Q: What does r2SCAN give for MnZn2PN4 (space group I-42m, #121)?
A: The K0 is 188 GPa.

Task: estimate the r2SCAN result for LaSiAs3 (space group Pna21, #33).
Answer: K0 57 GPa

Q: What does r2SCAN give for CoFeTiSi (space group F-43m, #216)?
A: The K0 is 210 GPa.

Task: estimate the r²SCAN+rVV10 result for BaMg2P2 (space group Fddd).
Answer: K0 54 GPa

Q: What does r2SCAN give for AlMoV2 (space group Ama2, #40)?
A: The K0 is 188 GPa.

Q: What does r2SCAN give for Mn10Ge3Si3 (space group P-62m, #189)?
A: The K0 is 130 GPa.

Q: What does PBEsol give for Mn2CrGeS6 (space group R3)?
A: The K0 is 109 GPa.

Task: estimate the PBEsol, Reuss's bound at 300 K, on the crystal relaxed again in that result for Fe4O5 (space group Cmcm).
Answer: K0 182 GPa
As measured, it has a bulk modulus of 190 GPa (single-crystal and powder X-ray diffraction in neon).

Task: estimate the PBE+U result for rhodochrosite (MnCO3) (space group R-3c).
Answer: K0 95 GPa
Experimentally, it has a bulk modulus of 114 GPa (rhodochrosite, 300 K).

Q: What does PET-OMAD-S (machine-learned potential) give for WCdN2 (space group P63/mmc, #194)?
A: The K0 is 220 GPa.

Task: estimate the r2SCAN result for Ni5GeB (space group P4/mmm, #123).
Answer: K0 227 GPa

Q: What does r2SCAN give for Ga4Ni4La3 (space group I-43m, #217)?
A: The K0 is 96 GPa.

Task: estimate the EAM (force field) result for Cu2Pd8Fe (space group C2/m, #12).
Answer: K0 184 GPa

Task: estimate the r2SCAN result for Al2In4Sb3As3 (space group P-4m2, #115) (in the unit cell of In4Ga2Sb3As3).
Answer: K0 54 GPa

Task: estimate the r²SCAN+rVV10 result for Mn2GeSe4 (space group I-4, #82).
Answer: K0 39 GPa

Task: estimate the r2SCAN result for Sn2ZnLa5 (space group I4/mcm, #140).
Answer: K0 41 GPa

Task: estimate the r²SCAN+U result for Cr3Mg2O8 (space group P63mc, #186).
Answer: K0 156 GPa

Task: estimate the r2SCAN result for Y2FeIr4B4 (space group Fmmm).
Answer: K0 218 GPa

Q: What does r2SCAN give for Mg2Ge3O8 (space group C2/m, #12)?
A: The K0 is 162 GPa.

Task: estimate the PET-OMAD-S (machine-learned potential) result for Al2Ag2STe2Se (space group C2, #5).
Answer: K0 41 GPa

Q: What does r2SCAN give for MgTiPd2 (space group Fm-3m)?
A: The K0 is 139 GPa.

Task: estimate the PBEsol result for Cd7STe6 (space group R-3m, #166).
Answer: K0 59 GPa

Task: estimate the r²SCAN+U result for Ca2MgFeC4O12 (space group P-1, #2).
Answer: K0 100 GPa

Task: estimate the r2SCAN result for Ag2B2Se3S (space group C2, #5).
Answer: K0 81 GPa

Task: estimate the r2SCAN result for strontium lutetium oxide (space group Cmcm, #63).
Answer: K0 139 GPa

Task: estimate the r²SCAN+rVV10 result for Zn6GaAlSb4Te5 (space group P21).
Answer: K0 50 GPa

Task: estimate the r2SCAN result for Co2Bi4O9 (space group P1, #1).
Answer: K0 64 GPa

Task: estimate the PBEsol result for Sc2N (space group R-3m).
Answer: K0 103 GPa

Q: What does r2SCAN give for Sn4Ir2Y3 (space group C2/m, #12)?
A: The K0 is 88 GPa.

Q: What does r²SCAN+rVV10 give for KHgC2N2I (space group Cmcm, #63)?
A: The K0 is 19 GPa.

Q: What does r²SCAN+rVV10 give for CuRu2Li (space group P-3m1, #164)?
A: The K0 is 128 GPa.

Task: estimate the r²SCAN+U result for SrMn(PO4)2 (space group C2/m).
Answer: K0 83 GPa